monoclinic Gd4K6O9 in #10 was studied in a learned potential, harmonic, at constant volume, on a structure that the potential relaxed and DFT didn't, where its harmonic vibrational heat capacity at T = 298 K using a machine-learning force field (MLFF) equals 418 J/(mol K). Within PBEsol, harmonic, cubic InRh6SmB2 in #225 is found to have an edge ratio ν_high/ν_low of the lowest-frequency vibrational band gap calculated with PBEsol (1 if no gap opens) of 1.86, a phonon zero-point energy (ZPE) with the PBEsol functional of 42.4 meV atom⁻¹, a PBEsol vibrational entropy S_vib at 298 K of 314 J/(mol K) and an isochoric heat capacity at T = 298 K from harmonic lattice dynamics (DFT-PBEsol) of 218 J/(mol K). Within self-consistent phonons (a learned potential corrected by PBEsol, on DFT's structure as the potential relaxed it when warm), rhombohedral Bi2Na3Cs3 in #166 is found to have a static frequency of the softest cell-doubling phonon at 300 K (SCPH, PBEsol-corrected potential) of 9 cm^-1, a static frequency of the lowest zone-center optical phonon at 300 K (SCPH, PBEsol-corrected potential) of 26 cm^-1, a static-limit frequency of the lowest optical phonon at Γ, if it is IR-active, at 300 K from SCPH with a PBEsol-corrected interatomic potential of 26 cm^-1, a lowest static phonon frequency in the superlattice at 300 K (SCPH, PBEsol-corrected potential) of 9 cm^-1, a vibrational entropy at 300 K by SCPH in a potential corrected to PBEsol of 458.4 J/(mol K) and a F_vib(300 K) from SCPH with a PBEsol-corrected MLIP of -100.6 meV atom⁻¹. Within PET-OMAD, quasi-harmonic to first order, at constant pressure (on a structure that the potential relaxed and DFT didn't), trigonal Mg2CaSb2 in #164 is found to have a molar heat capacity Cp at 300 K using a machine-learning force field of 121.0 J/(mol K). In experiments on LuPO4 (I41/amd), the heat capacity is 99.72 J/(mol K) (298.15 K, fit to adiabatic and drop calorimetry). Within r2SCAN, quasi-harmonic to first order, at constant pressure, with the electrons' part, if any, xenotime-type LuPO4 is found to have a r2SCAN isobaric heat capacity at 300 K of 99.6 J/(mol K). Within a learned potential, quasi-harmonic to first order, at constant pressure, on a structure that the potential relaxed and DFT didn't, tetragonal TcMgSb in #129 is found to have a molar heat capacity Cp at 300 K using a machine-learning force field of 70.8 J/(mol K). rhombohedral SnPbCa in #160 was studied in PBEsol, quasi-harmonic to first order, at constant pressure, with the electrons' part, if any, where its Cp at 300 K (PBEsol) equals 74.7 J/(mol K). Measurements on PbSe (Fm-3m) find a linear thermal expansion coefficient of 19.5 10⁻⁶/K (298 K), a Grüneisen parameter of 1.65 (NaCl type), a heat capacity of 50.2 J/(mol K) (cubic, 298 K) and a standard entropy of 102.5 J/(mol K) (298.15 K, evaluated compilation). Within DFT (PBEsol), B1 PbSe is found to have a linear CTE α_avg (300 K) of 18.07 ppm/K, a thermodynamic Grüneisen parameter γth at 300 K of 2.047, an isobaric heat capacity at 300 K of 50.76 J/(mol K) and a S at 298.15 K of 100.38 J/(mol K). monoclinic Hf2LiCsS5 in #8 was studied in a learned potential, harmonic, at constant volume, on a structure that the potential relaxed and DFT didn't, where its harmonic vibrational heat capacity at T = 298 K using a machine-learning force field (MLFF) equals 203.4 J/(mol K). Within DFT (PBEsol), orthorhombic B3Sb2As in #44 is found to have a linear CTE α_avg (300 K) of 4.399 ppm/K, a thermodynamic Grüneisen parameter γth at 300 K of 0.828, an isobaric heat capacity at 300 K of 109.68 J/(mol K) and a S at 298.15 K of 114.54 J/(mol K). tetragonal BiCa2 in #139 was studied in PET-OMAD-S (machine-learned potential), where its S at 298.15 K equals 126.93 J/(mol K). NaZnNi2O4 in C2/m was studied in r2SCAN, harmonic, at constant volume, where its harmonic heat capacity CV at 298 K (r2SCAN) equals 160.0 J/(mol K). Within PET-MAD, anharmonic (SCPH), at 300 K, on a structure that the potential relaxed and DFT didn't, orthorhombic AcLaO2Te in #63 (temperature: 300) is found to have a SCPH atomic volume at 300 K using a machine learning interatomic potential of 23.62 A^3/atom and a S_vib (300 K, SCPH, MLIP) of 165.5 J/(mol K). BaHg2Pb2 in I4/mmm (element: Ba) was studied in r2SCAN, harmonic, where its upper-to-lower edge frequency ratio of the lowest phonon band gap (r2SCAN, 1 if no gap) equals 1.31, its r2SCAN ZPE equals 11.2 meV atom⁻¹, its r2SCAN phonon entropy Sph(298 K) equals 294.0 J/(mol K), its barium phonon band centre ωav (r2SCAN) equals 56 cm^-1, its average force constant of the Ba atoms from the r2SCAN meta-GGA equals 27 N/m and its RMS displacement of Ba along one axis at 0 K (r2SCAN) equals 0.0485 Å. Within PET-OMAD-S (machine-learned potential), trigonal ZnCdS2 in #156 is found to have a S at 298.15 K of 133.16 J/(mol K). cubic PdAcH3 in #221 was studied in PBEsol, harmonic, where its edge ratio ν_high/ν_low of the lowest-frequency vibrational band gap calculated with PBEsol (1 if no gap opens) equals 1.47, its phonon zero-point energy (ZPE) with the PBEsol functional equals 85.3 meV atom⁻¹, its PBEsol vibrational entropy S_vib at 298 K equals 113.0 J/(mol K) and its isochoric heat capacity at T = 298 K from harmonic lattice dynamics (DFT-PBEsol) equals 80.0 J/(mol K). Within a learned potential, harmonic, on a structure that the potential relaxed and DFT didn't, K2SrZnSb2 in R-3m (element: Sr) is found to have a MLIP ratio of the top to the bottom of the first phonon gap (1 if gapless) of 1.08, a ZPE (MLIP) of 19.0 meV atom⁻¹, a vibrational entropy at 298 K from a machine-learning potential of 279.0 J/(mol K), a Sr-projected average phonon frequency ⟨ω⟩ (ML potential) of 82 cm^-1 and a single-axis rms vibrational amplitude of strontium at 298 K with a machine learning interatomic potential of 0.145 Å. Experimentally, Sn3Sc5 (P63/mcm) has a melting point of 1800 °C (DTA). hexagonal Sn3Sc5 in #193 was studied in PET-MAD corrected by r2SCAN, by thermodynamic integration, where its melting temperature equals 2127 K, its heat of fusion by a potential corrected by DFT equals 255.2 kJ/mol and its ΔV_fus/V (interatomic potential with DFT correction) equals 6.5 %. Within harmonic phonons (r2SCAN+U, with PBEsol+U's Born charges), orthorhombic MnNi3O4 in #65 is found to have an ω_upper/ω_lower of the lowest-lying phonon gap (r2SCAN+U, 1 if none) of 1, a phonon zero-point energy EZP from r2SCAN with a Hubbard U correction of 57.6 meV atom⁻¹, a r2SCAN+U vibrational entropy S_vib at 298 K of 156.8 J/(mol K) and a phonon heat capacity at 298 K in the harmonic approximation (r2SCAN+U) of 164.0 J/(mol K). Within r2SCAN+rVV10, harmonic, rhombohedral BaNaK3Sb2 in #160 (element: Ba) is found to have an upper-to-lower edge frequency ratio of the lowest phonon band gap (r2SCAN, 1 if no gap) of 1.11, a r2SCAN ZPE of 17.3 meV atom⁻¹, a r2SCAN phonon entropy Sph(298 K) of 340.9 J/(mol K), a barium phonon band centre ωav (r2SCAN) of 55 cm^-1, an average force constant of the Ba atoms from the r2SCAN meta-GGA of 33 N/m and an RMS displacement of Ba along one axis at 0 K (r2SCAN) of 0.0566 Å. Measurements on ZrSiO4 (zircon, I41/amd) at ambient pressure find a linear thermal expansion coefficient of 4.1 10⁻⁶/K (298 to 1673 K), a Grüneisen parameter of 0.89 (from thermal expansion, bulk modulus and specific heat, from elastic constants), a heat capacity of 101 J/(mol K) (294 to 324 K, mean over range) and a standard entropy of 84 J/(mol K) (298 K). Within DFT (PBEsol), tetragonal ZrSiO4 in #141 (under 10 GPa pressure) is found to have a softest optical mode frequency at q = 0 (negative if unstable) of 82.78 cm^-1, a linear CTE α_avg (300 K) of 1.410 ppm/K, a thermodynamic Grüneisen parameter γth at 300 K of 0.433, an isobaric heat capacity at 300 K of 98.58 J/(mol K) and a S at 298.15 K of 84.00 J/(mol K). Within PET-OMAD-S (machine-learned potential), cubic Pd3Ir in #221 is found to have a linear CTE α_avg (300 K) of 10.24 ppm/K, a thermodynamic Grüneisen parameter γth at 300 K of 2.520, an isobaric heat capacity at 300 K of 97.20 J/(mol K) and a S at 298.15 K of 137.32 J/(mol K). tetragonal W3HfN in #129 was studied in PBEsol, quasi-harmonic to first order, at constant pressure, with the electrons' part, if any, where its Cp at 300 K (PBEsol) equals 112.5 J/(mol K). hexagonal Ga4Ni4Nb in #194 was studied in PBEsol, quasi-harmonic to first order, at constant pressure, with the electrons' part, if any, where its Cp at 300 K (PBEsol) equals 216.9 J/(mol K). When CaF2 (Fm-3m) is measured, the linear thermal expansion coefficient is 19 10⁻⁶/K (fluorite, 273 to 373 K), the Grüneisen parameter is 1.7 (fluorite), the heat capacity is 67.03 J/(mol K) and the standard entropy is 68.87 J/(mol K) (fluorite, 298.15 K). Within DFT (PBEsol), CaF2 in Fm-3m is found to have a linear CTE α_avg (300 K) of 18.25 ppm/K, a thermodynamic Grüneisen parameter γth at 300 K of 1.759, an isobaric heat capacity at 300 K of 67.53 J/(mol K) and a S at 298.15 K of 68.82 J/(mol K). trigonal CdPb2S3 in #164 was studied in PET-OMAD-S (machine-learned potential), where its softest optical mode frequency at q = 0 (negative if unstable) equals 47.14 cm^-1, its linear CTE α_avg (300 K) equals 19.71 ppm/K, its linear thermal expansion coefficient perpendicular to the c axis at 300 K equals -1.542 ppm/K, its αc at 300 K equals 62.22 ppm/K, its thermodynamic Grüneisen parameter γth at 300 K equals 2.158 and its isobaric heat capacity at 300 K equals 150.12 J/(mol K). Within DFT (PBEsol), NbRu2Al in Fm-3m is found to have a softest optical mode frequency at q = 0 (negative if unstable) of 203.3 cm^-1, a linear CTE α_avg (300 K) of 6.091 ppm/K, a thermodynamic Grüneisen parameter γth at 300 K of 1.749, an isobaric heat capacity at 300 K of 91.36 J/(mol K) and a S at 298.15 K of 103.20 J/(mol K). YScP2O8 in I-4m2 was studied in DFT (PBEsol), where its S at 298.15 K equals 180.6 J/(mol K), its directionally averaged long-wavelength refractive index equals 1.899 and its refractive index difference ne − no equals 0.134. Within DFT (PBEsol), PbFCl-type SrFCl is found to have a softest optical mode frequency at q = 0 (negative if unstable) of 104.6 cm^-1, a linear CTE α_avg (300 K) of 22.14 ppm/K, a linear thermal expansion coefficient perpendicular to the c axis at 300 K of 26.07 ppm/K, an αc at 300 K of 14.29 ppm/K, a thermodynamic Grüneisen parameter γth at 300 K of 1.798 and an isobaric heat capacity at 300 K of 72.33 J/(mol K). Rh2Te3 in R-3 was studied in PET-OMAD, quasi-harmonic to first order, at constant pressure (on a structure that the potential relaxed and DFT didn't), where its molar heat capacity Cp at 300 K using a machine-learning force field equals 121.5 J/(mol K). Experimentally, BaO2 (I4/mmm) has a heat capacity of 66.9 J/(mol K) (298 K) and a standard entropy of 93.1 J/(mol K) (298 K). Within DFT (PBEsol), CaC2-type BaO2 is found to have a softest optical mode frequency at q = 0 (negative if unstable) of 162.8 cm^-1, a linear CTE α_avg (300 K) of 26.82 ppm/K, a linear thermal expansion coefficient perpendicular to the c axis at 300 K of 36.67 ppm/K, a thermodynamic Grüneisen parameter γth at 300 K of 2.867, an isobaric heat capacity at 300 K of 69.30 J/(mol K) and a S at 298.15 K of 91.50 J/(mol K). Within PET-OMAD-S (machine-learned potential), trigonal Al3P2Sb in #156 is found to have a softest optical mode frequency at q = 0 (negative if unstable) of 60.06 cm^-1, a linear CTE α_avg (300 K) of 3.306 ppm/K, a linear thermal expansion coefficient perpendicular to the c axis at 300 K of 3.917 ppm/K, an αc at 300 K of 2.083 ppm/K, a thermodynamic Grüneisen parameter γth at 300 K of 0.439 and an isobaric heat capacity at 300 K of 129.54 J/(mol K).